Simulation summary

According to HSE06+D3(BJ), trigonal Hf2SnSSe5 [P3m1] (+2.4% uniaxial deformation along [11-20], cell otherwise fixed) has a calculated Eg of 1.0 eV. According to r2SCAN+D3(BJ), triclinic C48H26N20 [P-1] (under 1.5 GPa) (remark: doubtful: the gap is so narrow that the bands may be crossed or inverted) has a calculated Eg of 0.1 eV. At the HSE12s level, orthorhombic Ca2PdNiZn [Imm2] shows a calculated Eg of 0.0 eV. According to r2SCAN+SOC, hexagonal vanadium monoselenide [P63/mmc] (-2% uniaxial deformation along [0001]) (remark: not the ground state) has a calculated Eg of 0.0 eV. According to r2SCAN, orthorhombic FrV2S4 [Pnnm] has a calculated Eg of 0.3 eV. According to HSE06, orthorhombic La2Pd3Ge3 [Pmmn] has a calculated Eg of 0.0 eV. At the rMGGAC level, tetragonal CoGa2 [P4/mmm] (under biaxial strain of -2% in the (110) plane) shows a calculated Eg of 0.0 eV. At the HSE06 level, orthorhombic yttrium oxycarbonate [Ama2] shows a calculated Eg of 6.2 eV. At the HSE06 level, Au4Br3Cl [Cmm2] shows a calculated Eg of 2.5 eV. According to M11-L, trigonal potassium bismuth sulfide [P-3m1] has a calculated Eg of 1.8 eV. Experiment gives KBiS2 (R-3m) an optical gap of 1.55 eV (at room temperature, by diffuse reflectance, on a powder). According to PBE, monoclinic copper(II) fluoride has a calculated Eg of 0.7 eV. According to HSE12, ZrRuAl [P-62m] has a calculated Eg of 0.0 eV. According to HSE06+D3(BJ), trigonal Bi5SbS4Te5 [P3m1] has a calculated Eg of 0.6 eV. According to HSE06, KCuZrTe3 [P21/m] has a calculated Eg of 0.5 eV. According to r2SCAN+rVV10, (ClF2)(PF6) [Pcca] has a calculated Eg of 3.8 eV. According to HSE06, CaLaBiFeO6 [Pc] has a calculated Eg of 0.1 eV. According to r2SCAN+SOC, M-niobium(V) oxide (+2% uniaxial deformation along [110], cell otherwise fixed) has a calculated Eg of 2.2 eV. Measurements on Nb2O5 (phase not stated) find a band gap of 3.4 eV (n-type). According to HISS, diamond-cubic Ge [Fd-3m] (on the r2SCAN structure) has a calculated Eg of 1.0 eV. According to HSE06, Cs3Sn2Br5Cl2 [I4/mmm] has a calculated Eg of 1.3 eV. According to HSE06+D3, orthorhombic chlorine [Cmce] (under 8 GPa) has a calculated Eg of 4.0 eV. According to HSE06, Tb4OsBr4 [C2/c] (remark: 4f levels left out) has a calculated Eg of 1.2 eV. At the mTASK level, monoclinic PdSiSe3 [C2/m] shows a calculated Eg of 1.6 eV. At the HSE06 level, orthorhombic RbNb3VCl11 [Pnma] shows a calculated Eg of 1.3 eV. At the r2SCAN level, monoclinic TiPd8Zn2 [C2/m] shows a calculated Eg of 0.0 eV. At the r2SCAN level, tetragonal CrCoPt6 [P4mm] (under biaxial strain of -1% in the (001) plane) shows a calculated Eg of 0.0 eV. At the HSE06 level, the orthorhombic Rh6Zn5B (0 0 1) surface [Immm] (6.1 Å thick film) shows a calculated Eg of 0.0 eV. According to HSE06, monoclinic Ga3Al2N3Sb2 [Cm] has a calculated Eg of 0.0 eV. At the HSE06 level, triclinic MnNi4Au [P-1] (in the unit cell of MnPd4Au) shows a calculated Eg of 0.0 eV. At the r2SCAN level, Tm2YSiO5N [Cmc21] (remark: 4f levels left out) shows a calculated Eg of 4.8 eV. At the WC level, trigonal HfZn2 [P-3m1] shows a calculated Eg of 0.0 eV. Experiment gives HfZn2 (cubic Laves, MgCu2 type, Fd-3m) a band gap of 0 eV (a metal, no gap). At the HSE06 level, monoclinic RuSe2Br6 [C2/m] shows a calculated Eg of 1.9 eV. At the HISS level, Heusler ZrNi2Al shows a calculated Eg of 0.0 eV. In the lab, it shows a band gap of 0 eV (Heusler, a metal, no gap).